First-principles data

Rh2InSi (space group Cmcm) | r2SCAN | average Bader volume of Rh 17.2 Å³ | average Bader volume of In 15.3 Å³ | average Bader volume of Si 10.4 Å³
Fm-3m ZrC(100) on P63/m Nb3Se4(10-10) | r²SCAN+rVV10 | work of separation 1.77 J/m^2 | smallest cross-interface atomic separation 2.10 angstrom | contact potential difference 0.53 eV
Ba2InAsSe5 (space group Cmc21) | r²SCAN+rVV10 | indium electric field gradient (Vzz) 5.33 ×10²¹ V/m² | η of the EFG at In 0.50 | abs(CQ) for In 99.5 MHz | max. NQR freq. (In) 16.2 MHz | arsenic electric field gradient (Vzz) -12.4 ×10²¹ V/m² | η of the EFG at As 0.26
orthorhombic SnTe (space group Cmc21, #36) | rev-vdW-DF2 | volume 32 A^3/atom; vs observed: SnTe (Fm-3m): volume 31.11 Å³/atom (diffraction)
tetragonal Be2GeSiN4 (space group I-4, #82), temperature: 300, bands: hse06, carriers: holes, doping: 19 | derived from HSE06 and from r²SCAN's bands fitted to HSE06's (with spin-orbit coupling) | calculated band-gap energy (incl. SOC) 4.70 eV
monoclinic InScF4 (space group C2/c, #15), fluorine-site vacancy (VF), 8f site, fractional coordinates 0.11, 0.1, 0.94 | HSE06 (remark: further charges may be stable) | (+/0) thermodynamic transition level above the valence band edge 2.16 eV | (+/0) thermodynamic transition level below the conduction band edge 1.52 eV | (0/−) thermodynamic transition level above the valence band edge 2.61 eV | (0/−) thermodynamic transition level below the conduction band edge 1.07 eV
monoclinic Cu8K4Te11 (space group C2/m, #12) | r²SCAN+rVV10 | electronic density of states N(EF) with SO coupling 0.10 per eV per atom
orthorhombic Ru4La3P4 (space group Immm, #71) | r2SCAN | plasma frequency 2.88 eV | vF,rms 2.95 ×10⁵ m/s | bulk resistivity × electron mean free path 19.7 ×10⁻¹⁶ Ω m² | ωp,min 1.94 eV | maximum Drude plasma frequency 3.47 eV | figure of merit ρλ along the optimal transport axis 14.9 ×10⁻¹⁶ Ω m²